Q: What does DFT-r2SCAN give for Hf$_3$FeN (Cmcm, No. 63)?
A: The ρλ product along the least favorable axis is 50.3 ×10⁻¹⁶ Ω m².

Task: estimate the DFT-PBEsol result for neutral interstitial H in CaB$_2$SnO$_6$ (R-3, No. 148) (40-atom supercell) (remark: doubtful: the result may have an error that comes from the set-up or the analysis).
Answer: maximum site-projected spin moment 0.136 μ_B

Q: What does DFT-r2SCAN give for LaRhAl (Pnma)?
A: The La 5d electron count per atom (filled states) is 2.2, the barycentre of the filled part of the La 5d band referenced to the Fermi energy is -2.35 eV, the La 4f electron count per atom (filled states) is 0.2, the barycentre of the filled part of the La 4f band referenced to the Fermi energy is -1.78 eV, the Rh 4d electron count per atom (filled states) is 8.4 and the barycentre of the filled part of the Rh 4d band referenced to the Fermi energy is -2.48 eV.

Q: What does r2SCAN+U shifted to the HSE06 gap give for NaMoH2F8 (Cccm)?
A: The refractive index extrapolated to infinite wavelength is 1.51, the high-frequency relative permittivity is 2.27, the refractive index at 589 nm is 1.53, the birefringence Δn at long wavelengths is 0.025, the 589 nm birefringence is 0.027 and the direct absorption onset at α = 1 μm⁻¹ is 5.32 eV.

Q: What does DFT-r2SCAN give for Li$_3$Rh$_2$PuS$_6$ (C2/m, No. 12)?
A: The largest sphere-integrated spin magnetic moment is 4.55 μ_B.

Q: What does r2SCAN+rVV10 give for Sr$_2$Sb$_2$S$_5$ (Ima2, No. 46)?
A: The distance between the nearest antimony and sulfur atoms is 2.41 Å and the distance between the nearest strontium and sulfur atoms is 2.91 Å.

Task: estimate the DFT-r2SCAN result for PdGeSb (P2$_1$/c, No. 14).
Answer: absolute value of the nuclear quadrupole coupling constant of germanium 58.3 MHz, highest Ge NQR frequency 9.19 MHz, main component V$_{zz}$ of the EFG tensor at Sb 7.61 ×10²¹ V/m², quadrupole asymmetry parameter for antimony 0.13, absolute value of the nuclear quadrupole coupling constant of antimony 99.9 MHz and highest Sb NQR frequency 29.9 MHz

Q: What does DFT-r2SCAN give for CoZn$_3$ (I4/mmm, No. 139)?
A: The largest site-resolved magnetic moment is 1.29 μ_B, the μ$_{0M}$ is 0.24 T, the magnitude of the spin polarisation P at the Fermi energy is 49 % and the E(lowest non-FM order) − E(FM) is 9 meV per magnetic atom.

Task: estimate the DFT-HSE06 result for Cs$_4$LiNp$_3$O$_{12}$ (Immm, No. 71).
Answer: computed minimum direct band gap 2.86 eV

Q: What does DFT-r2SCAN give for La$_2$ScS$_3$ (P-3m1, No. 164)?
A: The shear elastic modulus is 43.7 GPa, the Young's modulus (Y) is 113 GPa, the Poisson's ratio ν is 0.29, the density is 5.10 g/cm^3, the hydrostatic bulk modulus is 88.6 GPa and the universal elastic anisotropy index is 2.1.

Task: estimate the DFT-r2SCAN result for ZrZn$_2$In (P4/mmm, No. 123).
Answer: shear elastic modulus 65 GPa and Young's modulus (Y) 161 GPa

Task: estimate the r2SCAN+rVV10 result for MgIn$_2$S$_4$ (R-3m, No. 166).
Answer: distance between the nearest indium and sulfur atoms 2.38 Å and distance between the nearest magnesium and sulfur atoms 2.59 Å

Q: What does DFT-r2SCAN give for Ge$_3$P$_4$ (P-43m, No. 215)?
A: The bulk elastic modulus is 64 GPa.

Task: estimate the r2SCAN + SOC result for Rb2GeCl5F (I4mm).
Answer: valence-band spin splitting 0.00 meV and SOC-induced conduction-band spin splitting 0.00 meV

Task: estimate the DFT-HSE06 result for the TlAl(SO$_4$)$_2$(01-14) surface (P-3m1, No. 164) (top layer 2 O, then O, from the bulk band edges).
Answer: surface ionisation energy 7.76 eV

Task: estimate the SCAN+rVV10 result for a neutral Ta-on-Nb antisite defect (site 2 of 2) in TaNb$_2$WS$_8$ (R3m, No. 160) (36-atom cell, chemical potentials of the pure elements) (remark: doubtful: it includes the strain energy of another functional's geometry).
Answer: formation enthalpy 0.13 eV

Task: estimate the DFT-PBEsol result for Ir$_5$CoAl$_4$ (P4/mmm, No. 123) (10 GPa).
Answer: mean density of states in a window of roughly ±0.2 eV centred on E$_F$ 0.505 states/eV per atom, spin polarization ratio near the Fermi energy -58.10 % and maximum site-projected spin moment 1.915 μ_B

Task: estimate the DFT-PBEsol result for KAg$_2$ (Imma, No. 74).
Answer: lowest optical phonon frequency at Γ (imaginary shown as negative) 44.68 cm^-1

Task: estimate the DFT-r2SCAN result for CaYGa$_2$ (Amm2, No. 38).
Answer: interband ε$_2$ at 3 eV 8.3 and interband ε$_2$ at 5 eV 8.7

Q: What does DFT-r2SCAN give for SrRuRhAs2 (I-4m2)?
A: The ρλ product along the least favorable axis is 36.5 ×10⁻¹⁶ Ω m².

Q: What does r2SCAN+rVV10 give for C$_{12}$H$_{16}$O$_5$ (P-1, No. 2)?
A: The energy separation between the two highest valence bands is 0.33 eV.

Task: estimate the DFT-r2SCAN result for Rb$_3$KOs$_2$O$_8$ (P-3m1, No. 164).
Answer: m*$_{DOS}$ (electrons) 8.8 m0, conduction band effective density of states N$_c$ at 300 K 6.6e+20 cm^-3, energy distance to the next-lowest conduction band with the same spin orientation 0.01 eV, hole effective mass 22 m0, hole DOS effective mass 15 m0 and N$_v$ at 300 K 1.4e+21 cm^-3

Q: What does DFT-HSE06 give for Bi substituting for Ca in SrCa$_2$As$_2$ (P-3m1, No. 164) (substitution level 1/12) (remark: doubtful: it includes the strain energy of another functional's geometry)?
A: The substitution energy E$_{sub}$ is 2.69 eV.

Task: estimate the DFT-r2SCAN result for YTiAs (P4/nmm).
Answer: L* value 71, CIELAB a* -2, CIELAB b* 6 and C*$_{ab}$ 6

Task: estimate the Boltzmann equation in r2SCAN result for Cs$_4$B$_6$Sb$_{11}$ (R3, No. 146).
Answer: mode-averaged phonon linewidth normalized by frequency at 300 K with the r2SCAN meta-GGA 3.4 %

Q: What does DFT-r2SCAN give for Pt6AuCu5 (Immm)?
A: The a is 3.906 Å, the b-axis lattice constant is 7.360 Å, the c-axis length is 11.68 Å, the density is 16.67 g/cm^3, the mean nearest-neighbor separation is 2.625 Å and the smallest interatomic separation is 2.586 Å.

Task: estimate the HSEsol result for Tl$_6$SeI$_4$ (P4/mnc, No. 128).
Answer: cell volume per atom 36.6 Å3/atom
In the lab, it shows a volume of 37.04 Å³/atom (diffraction).

Task: estimate the r2SCAN+rVV10 result for ScGeTe$_3$ (P2$_1$/m, No. 11).
Answer: formation energy from the elements -0.68 eV per atom

Q: What does DFT-r2SCAN give for LaV$_3$O$_9$ (C222$_1$, No. 20)?
A: The formation energy from the elements is -2.82 eV per atom.

Q: What does r2SCAN+rVV10 give for the layered alpha-LiAlO$_2$(10-14) surface?
A: The surface χ (semilocal DFT) is -1.58 eV and the surface ionization potential (semilocal DFT) is 6.31 eV.

Q: What does r2SCAN+rVV10 give for Pm-3m YbIn(110) on Fm-3m Mg2Ge(110) (remark: this method failed a lab check: work of separation)?
A: The work of separation (WoS) is 1.52 J m-2.

Task: estimate the DFT-r2SCAN result for the (100) surface of Mn3AlC (Pm-3m) (ending in MnAl over Mn2C and, on the other side, ending in Mn2C over MnAl).
Answer: average surface energy 1.71 J m-2 and average tensile surface stress (τ$_{11}$ + τ$_{22}$)/2 1.0 N/m